First-principles data

At the r²SCAN shifted to the HSE06 gap+SOC level, FrPb2F5 (space group I4/mmm) shows a refractive index at 589 nm (across c) of 1.92 and a refractive index at 589 nm (along c) of 1.84.
At the r2SCAN meta-GGA level, Sc2VO4(AsO4) (space group I-4m2) shows an electron Frohlich coupling of 3.24, an electron polaron binding of 246 meV, an electron polaron mass of 3.8 m_e, a hole Frohlich coupling of 4.67, a hole polaron binding of 363 meV and a mean longitudinal polar phonon of 73 meV.
According to r²SCAN with HSE06 band edges, a Te self-interstitial in Be<sub>2</sub>TeSe (space group I-42d) has a unpaired electrons (charge +2) of 0.00, a unpaired electrons (charge +1) of 1 and a unpaired electrons (charge 0) of 0.00.
According to r2SCAN meta-GGA, PrPdIn (space group P-62m) has a shear modulus of 27 GPa and a Young's modulus of 72 GPa.
At the r²SCAN+D3(BJ) level, InGa<sub>3</sub>Te<sub>2</sub>Se<sub>2</sub> (space group R3m) (+1% biaxial strain in the (0001) plane) shows a volume of 28.9 Å³ per atom.
At the r2SCAN meta-GGA level, V<sub>6</sub>W<sub>3</sub>Mo (space group P2<sub>1</sub>/m) shows a mean Bader basin volume (V) of 11.0 Å³, a mean Bader basin volume (W) of 19.4 Å³ and a mean Bader basin volume (Mo) of 18.4 Å³.
According to r²SCAN+U, green phase BaYb<sub>2</sub>CuO<sub>5</sub> has a magnetic moment of 0.00 μB per atom.
At the r2SCAN meta-GGA level, Ti<sub>3</sub>Pt<sub>4</sub>Bi<sub>2</sub>Sb<sub>2</sub>(001) (space group I-42m) (terminated by a half layer of Pt, with TiBi<sub>2</sub> beneath) shows a work function of 4.51 eV.
At the GFN1-xTB (tight binding) level, AlAs (-1.5% biaxial strain in the (001) plane) shows a volume of 21.4 Å³ per atom. Experimentally, unstrained AlAs (F-43m) has a volume of 22.67 Å³/atom (diffraction).
At the a learned potential, on a structure that the potential relaxed and DFT didn't level, Ni4Zn3Sn (space group Pmmn) shows a volume by a learned potential, on a structure that it relaxed and DFT didn't of 12.64 Å³ per atom, a formation energy by a learned potential, on a structure that it relaxed and DFT didn't of -0.274 eV per atom and an energy above rivals by a learned potential, on a structure that it relaxed and DFT didn't of 22 meV per atom.
According to rVV10, Si<sub>2</sub>Sb<sub>2</sub>Te<sub>5</sub>Se (space group P1) has a formation energy of -0.13 eV per atom.
At the r2SCAN meta-GGA level, NbMo<sub>4</sub>Ir<sub>5</sub> (space group P4/mmm) shows a field gradient Vzz (Nb) of -3.21 ×10²¹ V/m², a field gradient's asymmetry (Nb) of 0.00, a quadrupole coupling size (Nb) of 24.8 MHz and a highest NQR line (Nb) of 4.14 MHz.
At the r2SCAN meta-GGA level, Pt<sub>2</sub>InBi (space group P-6m2) shows an elastic constant (C11) of 161 GPa, an elastic constant (C12) of 115 GPa, an elastic constant (C13) of 84.4 GPa, an elastic constant (C33) of 253 GPa and an elastic constant (C44) of 50.7 GPa.
At the r2SCAN meta-GGA level, Hf<sub>2</sub>CP (space group P6<sub>3</sub>/mmc) shows a plasma frequency of 4.57 eV, a rms Fermi velocity of 5.70 ×10⁵ m/s, a resistivity times mean free path of 13.8 ×10⁻¹⁶ Ω m², a lowest plasma frequency of 2.22 eV, a highest plasma frequency of 5.37 eV and a resistivity times mean free path along best axis of 9.96 ×10⁻¹⁶ Ω m².
At the r²SCAN+rVV10 level, Cs<sub>2</sub>BaSnO<sub>4</sub> (space group I-4) shows an energy above hull of 100 meV/atom, a cohesive energy of 4.36 eV/atom, a density of 5.11 g/cm³ and a formation energy with spin-orbit coupling of -2.033 eV/atom.
According to r²SCAN+U+rVV10, Pb<sub>3</sub>TiO<sub>4</sub> (space group Cm) has a formation energy of -1.86 eV per atom.